Within r2SCAN+rVV10, BaAmCl6 (R-3) is found to have a VB effective density of states at room temperature of 4.2e+20 cm⁻³, an E(VB) − E(VB−1) in the spin channel of the valence-band maximum of 0.22 eV and an absolute energy difference between the majority- and minority-spin VBMs of 0.64 eV.
Nd2Al3Ge4 (Cmce) was studied in DFT (r2SCAN), where its 11 component of the elastic stiffness tensor in Voigt notation equals 105 GPa, its 12 component of the elastic stiffness tensor in Voigt notation equals 52.1 GPa, its 13 component of the elastic stiffness tensor in Voigt notation equals 58.1 GPa, its 22 component of the elastic stiffness tensor in Voigt notation equals 151 GPa, its 23 component of the elastic stiffness tensor in Voigt notation equals 54.4 GPa and its 33 component of the elastic stiffness tensor in Voigt notation equals 125 GPa.
CrCoNi6 (Amm2) was studied in DFT (r2SCAN), where its 3d-projected local density of states at the Fermi level per eV per chromium atom equals 0.89, its 3d-projected local density of states at the Fermi level per eV per cobalt atom equals 0.99 and its 3d-projected local density of states at the Fermi level per eV per nickel atom equals 0.93.
Within DFT (r2SCAN), the 189Os Mössbauer spectrum of Sr2BiOsO6 (C2/m) is found to have an Os Mössbauer isomer shift with respect to the ¹⁸⁹Ir source of -0.01 mm/s.
Within dielectric-dependent PBE0, a-Dy2Sr2O5 deposited on GaN (remark: a learned potential made the glass; 4f levels left out) is found to have a calculated E_g of the dielectric of 4.893 eV.
P-type carriers in SiSe2 (P2_1/c) was studied in HSE06 + SOC, where its largest ratio of power factor to scattering time at room temperature equals 11 ×10¹⁰ W/(m K² s), its largest ratio of power factor to scattering time at 600 K equals 14 ×10¹⁰ W/(m K² s) and its largest ratio of power factor to scattering time at 900 K equals 15 ×10¹⁰ W/(m K² s).
Ba2Sc2O5 (Ima2) was studied in hybrid DFT (HSE06), where its calculated energy gap equals 4.3 eV.
Cu2HfTe2Se (C2/m) (600 K) was studied in DFT (r2SCAN), where its v_median of heat carriers along the axis of largest κ equals 1.4 km/s and its median relaxation time of heat-carrying phonons along the highest-κ direction equals 9.5 ps.
HfAlC2 (P4/mmm) (+1.2% uniaxial deformation along [001]) was studied in DFT (r2SCAN), where its lowest Γ-point phonon frequency excluding acoustic modes (imaginary reported as negative) equals 169.7 cm^-1.
C3H7NO5 (P2_1/c) was studied in r2SCAN+rVV10, where its electron effective mass along the b axis equals 2.2 m₀, its effective mass of electrons at an angle of 2° to the normal of the ab plane equals 5.0 m₀ and its electron effective mass at 2° from the a axis equals 8.0 m₀.
Within HSE06 + SOC, electrons in K3NaCr2O8 (P-3m1) (remark: The electrons are so heavy that they may hop rather than move in bands, which the calculation assumes) is found to have a thermoelectric power at room temperature and a carrier density of 1e+18 cm⁻³ of -761 μV K⁻¹, a thermoelectric power at room temperature and a carrier density of 1e+19 cm⁻³ of -562 μV K⁻¹, a thermoelectric power at room temperature and a carrier density of 1e+20 cm⁻³ of -364 μV K⁻¹ and a thermoelectric power at room temperature and a carrier density of 1e+21 cm⁻³ of -166 μV K⁻¹.
AuVS2 (P6_3/mmc) was studied in DFT (r2SCAN), where its compression modulus equals 85 GPa.
Ca7Bi3O2 (I4/mmm) was studied in DFT (LDA), where its average DOS within approximately ±0.4 eV of the Fermi level equals 0.450 states/eV per atom.
Within r2SCAN+rVV10, LaTe (P6_3/mmc) is found to have a volume per atom of 35 Å³/atom. Measurements on LaTe (Fm-3m) find a volume of 33.22 Å³/atom (diffraction).
a KGa3Al2SnP6(11-22) slab (P3m1) was studied in DFT (r2SCAN) (remark: may be polar), where its specific surface energy equals 0.9 J/m2.
non-crystalline tin indium aluminum silicon oxide (In/(Sn+In+Al+Si) = 0.34, Al/(Sn+In+Al+Si) = 0.08, Si/(Sn+In+Al+Si) = 0.08) was studied in r2SCAN with HSE06's shift (remark: a learned potential made the glass), where its index of refraction (n) for 633 nm light equals 2.014.
BaIrIn3 (Pnma) was studied in DFT (r2SCAN), where its electronic density of states at the Fermi level N(E_F) equals 0.54 per eV per atom.
Within DFT (r2SCAN), CsBiO2 (C2/c) (300 K) is found to have a cubic-to-harmonic force ratio in percent at classical thermal displacements of 21, a four-phonon share of heat-carrying phonon scattering in per cent of 16 and a coherences' conductivity κ_C as a percentage of total lattice thermal conductivity of 10.
MgCdSn2P4 (I-4) was studied in DFT (r2SCAN) (remark: signs depend on the cell's orientation), where its SHG tensor component d14 equals 76.9 pm/V and its SHG tensor component d31 equals 1.15 pm/V.
MgB2O4 (P2_1/c) was studied in hybrid DFT (HSE06), where its calculated minimum direct band gap equals 8.15 eV.
Within DFT (r2SCAN), La2W3O12 (C2/c) is found to have a hole effective mass m_h* at 9° from [100] of 3.6 m₀, an effective hole mass along a direction tilted 9° from the normal to the a–b plane of 5.1 m₀ and a b-axis hole mass m_h,b of 14 m₀.
Within r2SCAN+rVV10, WTe2 (P6_3/mmc) is found to have a calculated monolayer bandgap E_g of 1.18 eV and a calculated energy gap of an isolated layer including spin–orbit effects of 0.85 eV.
Ti8MoSi2 (C2/m) was studied in DFT (r2SCAN), where its formation energy per atom equals -0.3 eV/atom.
Within r2SCAN+rVV10 with HSE06 band edges, the ZnAs2(010) (P2_1/c)/GaN(110) (F-43m) heterointerface is found to have a band offset VBM(ZnAs2) − VBM(GaN) of 1.57 eV and a band offset CBM(ZnAs2) − CBM(GaN) of -0.56 eV.